Computed values

crystal; space group; system; lab value; method; remark; result
SrAg2InF8; P-1; -; -; r2SCAN meta-GGA; -; cell volume per atom 14.2 Å3/atom
Ti3V3N; Fd-3m; -; -; r2SCAN meta-GGA; -; computed band gap 0.00 eV
CaLaAlO4; I4mm; 600 K; -; r2SCAN meta-GGA; -; "cubic-to-harmonic force ratio in percent at classical thermal displacements 15; four-phonon scattering as a percentage of all scattering of heat-carrying phonons 19; coherence contribution to lattice thermal conductivity in percent 21"
Ti4Mo3Cu; Pmmm; -; -; HISS; -; near-Fermi-level density of states (DOS, window half-width ≈ 0.2 eV) 0.803 states/eV per atom
BaCuBSe3; C2/m; at 6 GPa; -; r2SCAN meta-GGA; without LO-TO splitting; highest phonon wavenumber at q = 0 (without LO–TO splitting) 756 cm-1
amorphous Si67Sr24Al9 oxide; -; -; -; a learned potential; -; "mass density ρm 2.867 g/cm3; atomic density 67.242 atoms/nm³; average cation coordination number 4.695"
CsPaOBr4; C2/m; -; -; r2SCAN+rVV10; -; E_f -2.25 eV atom⁻¹
Ge5Te4S; Imm2; -; -; r2SCAN+rVV10; has imaginary modes; "lowest phonon frequency ω_min (imaginary shown as negative) -69 cm-1; high-frequency edge of the phonon DOS 244 cm-1; maximum ωLO(Γ) 229 cm-1"
YBiS3; P21/m; -; -; r2SCAN+rVV10 shifted to the HSE06 gap; -; "principal refractive index at 589 nm (axis inclined 13° to c) 2.77; index of refraction at 589 nm along a principal axis tilted 12° from a 3.07; b-axis refractive index at 589 nm 3.08"
SrLaGa3O7; Cmm2; -; -; r2SCAN meta-GGA; -; energy separation between the two highest valence bands 0.01 eV
Rh2ZrIn; I4/mmm; -; -; r2SCAN meta-GGA; -; computed band gap 0.00 eV
amorphous Si56Y44 oxynitride with 27% N; -; -; -; r2SCAN meta-GGA; a learned potential made the glass; energy of formation (E_form) -2.768 eV atom⁻¹
Mo2GaC; R3m; manganese at the molybdenum position (MnMo) (site 1 of 2), 7.14% Mn substitution; -; DFT (PBEsol); -; "near-Fermi-level density of states (DOS, window half-width ≈ 0.4 eV) 0.545 states/eV per atom; spin polarisation near the Fermi level 0.39 %; total magnetic moment per cell 2.613 μ_B; largest on-site spin moment 2.136 μ_B"
Hf2MoPd; Fm-3m; -; -; r2SCAN meta-GGA; -; E_f -0.44 eV atom⁻¹
Fe2Pt; Immm; -; -; r2SCAN meta-GGA; -; "CIE L* 81; a* 0.00; colour coordinate b* 3; C* (CIELAB color) 3"
FeNi2Cu; I4/mmm; -; -; r2SCAN meta-GGA; -; "N_3d(EF) of Fe in states/(eV·Fe atom) 0.46; N_3d(EF) of Ni in states/(eV·Ni atom) 0.41; N_3d(EF) of Cu in states/(eV·Cu atom) 0.14"
Zr2Co; I4/mmm; -; Zr2Co (tetragonal CuAl2-type, I4/mcm): bulk modulus = 100 GPa (303 K, high-pressure synchrotron XRD); MACE-MPA-0 (machine-learned potential); -; K0 124 GPa
La3GaO; Pm-3m; -; -; r2SCAN+rVV10; -; "imaginary dielectric function ε2 (interband only) at 3 eV 6.6; imaginary dielectric function ε2 (interband only) at 5 eV 7.5"
tetragonal MgGeP2(110)/tetragonal AgAlS2(110) heterostructure; -; -; -; r2SCAN+rVV10 with dielectric-dependent hybrid r2SCAN band edges; not checked against measurements; "valence-band edge of MgGeP2 above that of AgAlS2 1.10 eV; conduction-band edge of MgGeP2 above that of AgAlS2 -0.44 eV"
Ti6Ga2N; P4/mmm; -; -; r2SCAN meta-GGA; -; cell volume per atom 14.8 Å3/atom
Ni3S8; R-3; -; -; r2SCAN meta-GGA; -; "N_3d(EF) of Ni in states/(eV·Ni atom) 0.31; N_3p(EF) of S in states/(eV·S atom) 0.31"
Hg0.4375Cd0.5625S0.6875Se0.3125/InAs heterojunction, pseudomorphic on InAs(110); -; -; -; HSE06 with spin–orbit coupling; -; "valence-band edge of Hg0.4375Cd0.5625S0.6875Se0.3125 above that of InAs -0.656 eV; computed Eg(Hg0.4375Cd0.5625S0.6875Se0.3125) 0.898 eV; computed Eg(InAs) 0.300 eV"
orthorhombic Ca2SiO4(100)/rhombohedral AgInO2(01-12) junction; -; -; -; r2SCAN+rVV10; -; "work of separation W_sep 1.14 J/m2; shortest nearest-neighbour distance across the interface 2.16 Å; interface dipole -1.99 eV"
La3CI6; P-1; -; -; r2SCANh; -; cell volume per atom 41.2 Å3/atom